First-principles data

crystal & space group & system & theory & remark & result & measured \\
\hline
layered perovskite BaLa4Ti4O15 & - & - & r²SCAN & - & average volume per atom 12.4 Å³ per atom & - \\
vanadia & C2/m & N_O (3-fold site), 1 out of 20 & PBEsol & - & total spin magnetic moment of the cell 1 μ_B; largest atomic spin magnetic moment 0.595 μ_B & - \\
Cd3ZnO4 & Pmn21 & Cd_Zn, at the defect's most favorable μ limit & r2SCAN with HSE06 band edges & - & formation energy (E_F = E_g/2) 0.38 eV & - \\
ScAlGe & I4/mmm & - & PBEsol & - & bulk modulus 95 GPa & - \\
Ag2In2SeS3 & C2 & N on S's site, site 2b at 0 0.25 0.5 & r2SCAN+rVV10 with HSE06 band edges & - & (0/-1) CTL above the VBM 0.57 eV; (0/-1) CTL below the CBM 0.77 eV & - \\
Ba2Si3O8 & P21/c & Al on Si's site, site 4e at 0.47 0.68 0.31, in the growth that favours it most & r2SCAN with HSE06 band edges & - & formation energy (E_F = E_g/2) 0.37 eV & - \\
Ta6Cr3Fe3C2 & Imm2 & - & r²SCAN & - & ρλ product along the least favorable axis 64.1 ×10⁻¹⁶ Ω m²; current spin polarization 42 % & - \\
InGaS3 & Cmc21 & - & r²SCAN & - & non-SOC r2SCAN band gap 2.28 eV & InGaS3 (P61): band gap = 2.73 eV (imaging spectroscopic ellipsometry) \\
LaAg2Ga2 & I4/mmm & - & r²SCAN & - & n(La 5d) per atom summed over filled states 2.1; band center ε_5d − E_F of occupied La states -1.97 eV; n(La 4f) per atom summed over filled states 0.1; band center ε_4f − E_F of occupied La states -1.62 eV; n(Ag 4d) per atom summed over filled states 9.7; band center ε_4d − E_F of occupied Ag states -5.03 eV & - \\
YMg5Rh & Cmcm & - & r²SCAN & - & C11 77.2 GPa; C12 49.5 GPa; C13 46.5 GPa; C22 86.5 GPa; C23 31.2 GPa; C33 72.9 GPa & - \\
Cr2Ni & Fmmm & - & r²SCAN & without LO-TO splitting & top zone-centre optical mode 337 cm⁻¹ & - \\
Sc2TiS4 & Fd-3m & - & r²SCAN & - & ρ 2.90 g/cm3; cohesive energy 5.40 eV/atom & - \\
Ba3O & Cmme & - & r2SCAN+rVV10 & - & formation energy -1.38 eV/atom & - \\
FeP4O12 & C2/c & - & r2SCAN+U & - & formation energy -2.11 eV/atom & - \\
Ti4BN2 & Cmcm & - & r²SCAN & - & G-modulus 147.3 GPa; Young's modulus (Y) 365 GPa & - \\
CaLa2GeO6 & R-3 & - & r2SCAN+rVV10 & - & bulk modulus 149 GPa & - \\
YZrFe4 & F-43m & - & r²SCAN & - & saturation magnetisation μ_0M_s 0.86 T; spin polarization at the Fermi level -16 % & - \\
As2Se2S & C2/m & Sn_As, 4i site at (0.11, 0, 0.42), under the growth conditions most favorable for the defect & r2SCAN+rVV10 with HSE06 band edges & - & defect formation energy of the +1 charge state for E_F at the valence band edge 0.40 eV; defect formation energy of the 0 charge state for E_F at the valence band edge 0.87 eV; defect formation energy of the -1 charge state for E_F at the valence band edge 0.88 eV & - \\
Cu3PO4 & P-43m & - & r²SCAN & - & EFG V_zz (Cu) 7.48 ×10²¹ V/m²; EFG asymmetry (Cu) 0.00; magnitude of C_Q(Cu) 39.8 MHz; highest zero-field quadrupole resonance frequency of the Cu nuclei 19.9 MHz; EFG V_zz (P) 0.00 ×10²¹ V/m²; EFG V_zz (O) 8.70 ×10²¹ V/m² & - \\
Cs8Te & I4/m & - & r²SCAN & - & polarization contrast in reflectance at 555 nm 2 points & - \\
SrCaCr2O8 & I-4m2 & - & HSE06 & - & bulk modulus 66 GPa & - \\
SbB4P5 & R3m & - & r²SCAN & - & electronic DOS in a window of about ±0.2 eV centered on the Fermi energy 0.093 states/eV per atom & - \\
Na4Zn3S5 & Pnma & - & HSE06 & - & theoretical energy gap 3.21 eV & - \\
C12H8AgN5O3 & C2 & at 4.5 GPa & r2SCAN+D3(BJ) & - & average volume per atom 9.0 Å³ per atom & C12H8AgN5O3 (C2) at ambient pressure: volume = 11.46 Å³/atom (293 K, diffraction) \\
Ca2ScNbO6 & P21/c & - & r²SCAN & - & bulk modulus 166 GPa & - \\
CaY2Zn4Si4 & Immm & - & r²SCAN & - & 3d-projected local density of states at the Fermi level per eV per calcium atom 0.29; 4d-projected local density of states at the Fermi level per eV per yttrium atom 0.81; 3d-projected local density of states at the Fermi level per eV per zinc atom 0.015; 3p-projected local density of states at the Fermi level per eV per silicon atom 0.21 & - \\
Rh5Al6 & Immm & - & r²SCAN & - & C44 93.2 GPa; C55 81.1 GPa; C66 97.5 GPa & - \\
WFeRuIr & Pmmm & - & r²SCAN & - & absorptive part of the interband relative permittivity at 3 eV 33; absorptive part of the interband relative permittivity at 5 eV 10 & - \\
Pb2ZrF8 & Pnma & - & r²SCAN & has imaginary modes & ion-clamped dielectric constant 3.10; real part of the refractive index 1.76; birefringence Δn 0.032; reflectance in the transparent region below the gap 0.076; electronic part of the polarisability (α_el) 15.0 Å³ per formula unit; highest longitudinal-optic (LO) polar mode frequency 553 cm⁻¹ & - \\
YVF6 & Fm-3m & - & r2SCAN+U & - & saturation magnetisation μ_0M_s 0.17 T & - \\
VPd4Pt4 & I4/mmm & - & r²SCAN & - & EFG V_zz (V) -1.46 ×10²¹ V/m²; EFG asymmetry (V) 0.00; magnitude of C_Q(V) 1.83 MHz; highest zero-field quadrupole resonance frequency of the V nuclei 0.392 MHz; EFG V_zz (Pd) 3.01 ×10²¹ V/m²; EFG asymmetry (Pd) 0.56 & - \\
Ba3SrMo4O16 & P1 & - & HSE06 & - & ion-clamped dielectric constant 3.29; real part of the refractive index 1.81; birefringence Δn 0.005; reflectance in the transparent region below the gap 0.084; electronic part of the polarisability (α_el) 40.2 Å³ per formula unit & - \\